Calculated properties

With r2SCAN, we obtain for CaIrGa4 intermetallic [Pmma] an imaginary part of the interband dielectric function at 0.5 eV of 30, an imaginary part of the interband dielectric function at 0.75 eV of 15, an imaginary part of the interband dielectric function at 1 eV of 14, an imaginary part of the interband dielectric function at 1.25 eV of 17, an imaginary part of the interband dielectric function at 1.5 eV of 18 and an imaginary part of the interband dielectric function at 2 eV of 31.

Calculations on (NH4)2MnCl4·2H2O [I-42m] with HSE06 yield a theoretical energy band gap of 5.21 eV.

With r2SCAN, we obtain for the cobalt gold silicide Co3AuSi6 [R-3m] an imaginary part of the interband dielectric function at 0.5 eV of 41, an imaginary part of the interband dielectric function at 0.75 eV of 30, an imaginary part of the interband dielectric function at 1 eV of 17, an imaginary part of the interband dielectric function at 1.25 eV of 14, an imaginary part of the interband dielectric function at 1.5 eV of 11 and an imaginary part of the interband dielectric function at 2 eV of 10.

Calculations on CaU(PO4)2 [Pnma] with r2SCAN+U yield an energy above the hull (EAH) of 0.0 meV per atom and a crystal density of 5.19 g/cc.

In experiments on RbUO3 (Pm-3m), the volume is 16.15 Å³/atom (diffraction). With r2SCAN+U, we obtain for RbUO3 [Pm-3m] a volume per atom of 16.3 A^3/atom.

Calculations on n-type carriers in pyrite-type platinum dibismuthide [Pa-3] with r2SCAN + spin-orbit coupling (remark: The undoped crystal's own electrons and holes change the coefficient by 10 μV/K or more up to 10²¹ per cm³ at 300 K, up to 10²¹ at 600 K and up to 10²¹ at 900 K, and the second set's often at heavier doping and lower temperature too. Those values, of which some even have their sign reversed, hang on the overlap, and on giving electrons and holes the same relaxation time. HSE06 gives these bands no gap) yield a S at carrier concentration 1e+18 cm⁻³ and T = 300 K of 9 uV/K, a S at carrier concentration 1e+19 cm⁻³ and T = 300 K of 8 uV/K, a S at carrier concentration 1e+20 cm⁻³ and T = 300 K of 6 uV/K and a S at carrier concentration 1e+21 cm⁻³ and T = 300 K of -16 uV/K.

With r2SCAN+U, we obtain for Li6MnV3(PO4)6 [P1] an onset of opposite-spin states below the top of the valence band of 1.76 eV and a width of the fully spin-polarized energy window above the CBM of 0.99 eV.

With r2SCAN+rVV10, we obtain for C19H10ClNO4 [Cc] a magnitude of the Cl quadrupole coupling constant of 69.6 MHz and a highest NQR transition frequency for Cl of 35.0 MHz.

Measurements on GaAs (zincblende, F-43m) find a surface electron affinity of 4.05 eV (298 K). Calculations on the (21-30) surface plane of wurtzite gallium arsenide [P63mc] (GaAs-terminated, with GaAs beneath, from the bulk band edges) with HSE06 yield a surface electron affinity (EA) of 3.81 eV.

With HSE06, we obtain for TlFeS2 [C2/m] (remark: not the ground state; doubtful: it relaxed to a cell whose proportions differ from the given one's by over 8%) an E_form of 0.01 eV per atom.

Calculations on AgNb2O6 [P21/c] with r2SCAN yield a Vzz at the Ag nucleus of -11.2 ×10²¹ V/m², an asymmetry parameter η of the Ag EFG tensor of 0.31, a Vzz at the Nb nucleus of 4.63 ×10²¹ V/m², an asymmetry parameter η of the Nb EFG tensor of 0.68, a magnitude of the Nb quadrupole coupling constant of 35.8 MHz and a highest NQR transition frequency for Nb of 5.74 MHz.

With r2SCAN, we obtain for Sc6CP2S3 [C2/m] a plasma energy of 3.95 eV, a square root of the mean-square Fermi velocity of 5.98 ×10⁵ m/s, a product of resistivity and mean free path of 19.4 ×10⁻¹⁶ Ω m², a lowest plasma frequency ωp of 3.52 eV, a plasma frequency along the direction where it is highest of 4.32 eV and a figure of merit ρλ along the optimal transport axis of 16.8 ×10⁻¹⁶ Ω m².

Calculations on Y5Al2Bi intermetallic [I4/mcm] with r2SCAN yield a plasma energy of 1.90 eV, a square root of the mean-square Fermi velocity of 2.30 ×10⁵ m/s, a product of resistivity and mean free path of 33.8 ×10⁻¹⁶ Ω m², a lowest plasma frequency ωp of 1.87 eV, a plasma frequency along the direction where it is highest of 1.97 eV and a figure of merit ρλ along the optimal transport axis of 31.4 ×10⁻¹⁶ Ω m².

With r2SCAN, we obtain for the rubidium potassium gold oxide Rb2K4AuO [P1] a Vzz at the O nucleus of 0.45 ×10²¹ V/m², an asymmetry parameter η of the O EFG tensor of 0.34, a magnitude of the O quadrupole coupling constant of 0.281 MHz and a highest NQR transition frequency for O of 0.083 MHz.

Calculations on monoclinic bismuth scandate with r2SCAN yield a splitting of the top two valence bands of 0.01 eV.

With r2SCAN, we obtain for SrCo2Sn8 intermetallic [Cccm] a magnitude of the Co quadrupole coupling constant of 19.5 MHz and a highest NQR transition frequency for Co of 4.15 MHz.

With G₀W₀@r2SCAN, we obtain for B2CS [R3m] a theoretical lowest direct G₀W₀ quasiparticle gap including SOC of 5.05 eV and a theoretical G0W0+SOC direct–fundamental gap difference of 2.17 eV.

With r2SCAN, we obtain for RhAuIn4 intermetallic [P4/mmm] a lattice parameter a of 4.506 Å, a c-axis lattice parameter of 6.583 Å, a crystal density of 9.432 g/cc, a mean nearest-neighbour (NN) spacing of 2.756 Å and an average distance between In and its 10 nearest neighbours of 3.049 Å.

With HSE06, we obtain for Mg2HfSn3I14 [P1] a volume per atom of 45.1 A^3/atom.

With r2SCAN+D4, we obtain for As2Se2S [Pnma] a bulk modulus B of 22 GPa.

Calculations on amorphous 57.5Al2O3·34.6SiO2·7.9BaO with r2SCAN+rVV10 (remark: a learned potential made the glass; this method failed its lab check; its conductivities tend to be low) yield a kAF (T = 100 K) of 0.486 W/m-K, a kAF (T = 150 K) of 0.737 W/m-K, a kAF (T = 200 K) of 0.925 W/m-K, a kAF (T = 250 K) of 1.06 W/m-K, a kAF (T = 400 K) of 1.29 W/m-K and a kAF (T = 500 K) of 1.37 W/m-K.

Calculations on HfFe4Ni15 intermetallic [P4/mmm] with r2SCAN yield a Hf 5d partial density of states at the Fermi level per eV per Hf atom of 0.22, a Fe 3d partial density of states at the Fermi level per eV per Fe atom of 0.24 and a Ni 3d partial density of states at the Fermi level per eV per Ni atom of 0.58.

Calculations on the ScAl3 (100)/monoclinic HfO2 (111) interface with r2SCAN+rVV10 (remark: this method failed a lab check: work of separation) yield a work per unit area to separate the interface into two free surfaces of 1.40 J m-2.

Calculations on Ag incorporated on the Zn sublattice complexed with a vacancy on the Zn sublattice (Ag(Zn)–V(Zn)) in zinc-blende ZnS [F-43m] with HSE06 (remark: the host may rearrange around Ag_Zn–v_Zn(0); Ag_Zn–v_Zn can rearrange into a lower defect) yield an Eb (neutral defects, positive = bound) of 0.58 eV.

With r2SCAN, we obtain for the zinc aluminum sulfide Zn5Al2S8 [I-4m2] (300 K) a κL along a in a single 100 nm grain of 4.5 W/m-K, a κL ∥ b (within one 100 nm grain) of 4.5 W/m-K and a κL along c in a single 100 nm grain of 4.9 W/m-K.

Calculations on Pd2InAl intermetallic [P21] with r2SCAN yield a width of the photon-energy range with hyperbolic dispersion of 0.00 eV and an average imaginary part of the interband relative permittivity (800–2500 nm) of 34.

Calculations on the lanthanum palladium germanide LaPd4Ge [Cmmm] with r2SCAN yield a La 5d partial density of states at the Fermi level per eV per La atom of 0.47, a La 4f partial density of states at the Fermi level per eV per La atom of 0.054, a Pd 4d partial density of states at the Fermi level per eV per Pd atom of 0.26, a Ge 4s partial density of states at the Fermi level per eV per Ge atom of 0.066 and a Ge 4p partial density of states at the Fermi level per eV per Ge atom of 0.61.

With r2SCAN, we obtain for MnFe14Al intermetallic [Cmmm] a volume per atom of 11.9 A^3/atom.

Calculations on chalcopyrite BeGeP2 with r2SCAN yield a frequency of the most intense IR-active phonon of 579 cm⁻¹, an absolute infrared intensity of the most intense band of 370 km/mol, a total intensity of the IR-active modes of 913 km/mol and a highest infrared-active longitudinal optical mode frequency of 616 cm⁻¹.

With r2SCAN+rVV10, we obtain for CdSbI [P21/m] an E_form of -0.35 eV per atom.

With r2SCAN + spin-orbit coupling, we obtain for NiPd [Cmcm] a Ni orbital moment for magnetization along the a axis of 0.068 μ_B, a Pd orbital moment for magnetization along the a axis of 0.037 μ_B, an orbital moment of Ni for c-axis magnetisation of 0.076 μ_B and an orbital moment of Pd for c-axis magnetisation of 0.028 μ_B.

With r2SCAN+rVV10 with HSE06 band edges, we obtain for a SrTa2O6 (101)/Ba3Nb2O8 (01-12) stack a valence band offset Ev(SrTa2O6) − Ev(Ba3Nb2O8) of 0.297 eV and a conduction band offset Ec(SrTa2O6) − Ec(Ba3Nb2O8) of -1.09 eV.